First-principles data

FeCoPd4 [C2/m] by DFT-r2SCAN → volume 14.0 Å³ per atom
MgZrSiO5 [Cc] by DFT-r2SCAN → volume 12.3 Å³ per atom
Rb3EuSb2O6 [P-3m1] by DFT-r2SCAN → volume 20.7 Å³ per atom
La4C2F5 [Immm] by DFT-r2SCAN → volume 18.6 Å³ per atom
Sc3In3TiSe8 [R-3m] by r2SCAN+rVV10 → volume 25.3 Å³ per atom
PdPt3 [I4/mmm] by DFT-r2SCAN → volume 15.2 Å³ per atom
Ca4Cu4Sb3As [I4mm] by r2SCAN+SOC → volume 22.1 Å³ per atom
Cd2Ge3O8 [C2/m], +2.4% uniaxial strain along [100] by DFT-PBEsol → volume 11.5 Å³ per atom
CdHg3S4 [P-43m], +3% biaxial strain in the (110) plane by MACE-MPA-0+D3(BJ) (machine-learned potential) → volume 26.6 Å³ per atom
TlPdPuSe3 [Cmcm] by r2SCAN+rVV10 → volume 24.9 Å³ per atom
InBPSb [R3m] by SG4 → volume 20.4 Å³ per atom
BaCuFeF6 [P-1] by r2SCAN+U → volume 13.9 Å³ per atom
cubic CsGeBr3 [Pm-3m] by r2SCAN+rVV10 → volume 33.1 Å³ per atom
C13H23ClO [P21] by r2SCAN+rVV10 → volume 7.9 Å³ per atom
Cs3PmTm2Te6 [C2/m] by r2SCAN+rVV10 → volume 38.7 Å³ per atom
C5H5CdCl3N4 [P21/c] by r2SCAN+rVV10 → volume 13.2 Å³ per atom [observed: volume = 13.74 Å³/atom (298 K, diffraction)]
(GaxAg1−x)2O3 (x = 0.625) [C2/m], chemically disordered alloy by DFT-r2SCAN (remark: The cell didn't keep the structure that is given, since its atoms lie 0.31 Å (rms) from their sites and it was strained by 4%, so its values are those of a distorted form) → volume 11.4 Å³ per atom
KV2SbO8 [Pnma] by DFT-r2SCAN → volume 14.7 Å³ per atom
Ba3Al11 [Immm] by DFT-r2SCAN → volume 23.6 Å³ per atom
Li5Mn6O12 [P1] by r2SCAN+U → volume 9.6 Å³ per atom
Bi4SiTe7 [P-3m1] by r2SCAN+rVV10 → volume 33.1 Å³ per atom
SrCdC2N4 [P2/m] by PET-OMAD-S (machine-learned potential) → volume 14.7 Å³ per atom
Ga9NAs8 [P31m], +1.6% biaxial strain in the (10-10) plane by r2SCAN+rVV10 → volume 21.5 Å³ per atom
LaCo2Ge2 [I4/mmm] by PET-OMat-S (machine-learned potential) → volume 17.3 Å³ per atom
Pd6SnPb [Fm-3m], 1 + 1 superlattice by PET-MAD-S 1.6 (machine-learned potential) → volume 16.5 Å³ per atom
Sc3CoGa3Ge2 [P-62m], -0.75% uniaxial strain along [1-100] by HSE12s → volume 16.6 Å³ per atom
La2I5Cl [Pm] by r2SCAN+rVV10 → volume 37.7 Å³ per atom
MoPt [P4/mmm] by r2SCAN+rVV10 → volume 15.1 Å³ per atom
BaC8 [Cmmm], no spin by DFT-r2SCAN → volume 12.4 Å³ per atom
Cu2HgZrSe2Te2 [Fmm2], +2% biaxial strain in the (100) plane by DFT-r2SCAN → volume 27.8 Å³ per atom
CdZn3SiO6 [R3m] by r2SCAN+D3(BJ) → volume 11.2 Å³ per atom
PbHgNpBr6 [P-31c] by r2SCAN+rVV10 → volume 39.0 Å³ per atom